Computed values

1. half-Heusler LuPtBi in F-43m: PET-OMAD-S (machine-learned potential) polycrystalline longitudinal sound velocity 3.444 km/s, polycrystalline shear wave velocity 1.813 km/s, elastic Debye temperature θ<sub>D</sub> 209.7 K [measured: Debye temperature = 190 K (cubic half-Heusler, calorimetric, specific heat)]
2. K2 Pd2 Se4 U1 in C2/m, at T = 300 K: r²SCAN+rVV10 50% thermal conductivity accumulation frequency 29 cm^-1, 90% thermal conductivity accumulation frequency 78 cm^-1
3. Ga3 Ni1 Sr2 in Pmm2: r2SCAN ε<sub>2</sub>^inter(3 eV) 6.9, ε<sub>2</sub>^inter(5 eV) 5.3
4. Ir1 Mn1 O4 in I4<sub>1</sub>md: r2SCAN ρ 8.66 g/cc, energy relative to competing phases 18 meV per atom, cohesive energy 5.08 eV per atom
5. amorphous ZrO<sub>2</sub>, Br<sub>i</sub> center, mean across sites: r2SCAN (remark: the same calculation in HSE06 failed its lab check; a learned potential made the glass) (+/0) charge transition level above the VBM 1.68 eV, (0/−) charge transition level above the VBM 0.70 eV, (+/−) charge transition level above the VBM 1.19 eV
6. tetragonal CdZnTe<sub>2</sub> (001) [zincblende (100)] on top of tetragonal CdSnAs<sub>2</sub> (100), lattice match 3: HSE06 (remark: not checked against measurements) VBO (CdZnTe<sub>2</sub> − CdSnAs<sub>2</sub>) 0.09 eV, CBO (CdZnTe<sub>2</sub> − CdSnAs<sub>2</sub>) 1.43 eV
7. As1 Mg3 N1 in P4/mbm, hole-type charge carriers: r²SCAN + SOC maximum power factor per unit relaxation time (PF/τ) at 300 K 5.4 ×10¹⁰ W/(m K² s), maximum power factor per unit relaxation time (PF/τ) at 600 K 21 ×10¹⁰ W/(m K² s), maximum power factor per unit relaxation time (PF/τ) at 900 K 48 ×10¹⁰ W/(m K² s)
8. NbRhGe in F-43m, Rh vacancy, in the growth that favours it most: r²SCAN with HSE06 band edges formation energy in the +1 charge state with the Fermi level at the valence band maximum 1.20 eV, formation energy in the 0 charge state with the Fermi level at the valence band maximum 2.51 eV
9. Nb4GaC3 in P63/mmc: r2SCAN rms vibrational amplitude of niobium along a single axis at T = 298 K 0.050 Å, rms vibrational amplitude of gallium along a single axis at T = 298 K 0.087 Å, rms vibrational amplitude of carbon along a single axis at T = 298 K 0.059 Å
10. Au2 S1 Te2 in C2/m: r2SCAN lowest optical-branch frequency at the BZ center (negative for an imaginary mode) 11.71 cm^-1
11. P4/mmm NbRu(110) on R-3m Al4C3(0001): r²SCAN+rVV10 minimum distance across the interface d<sub>min</sub> 2.29 Å, interface dipole potential 1.36 eV
12. As4 Fe1 in C222<sub>1</sub>, Te<sub>As</sub> center, 8c site at fractional coordinates (0.18, 0.19, 0.62), growth optimized for forming this defect: r²SCAN with HSE06 band edges defect formation energy E^f for a mid-gap Fermi level 0.47 eV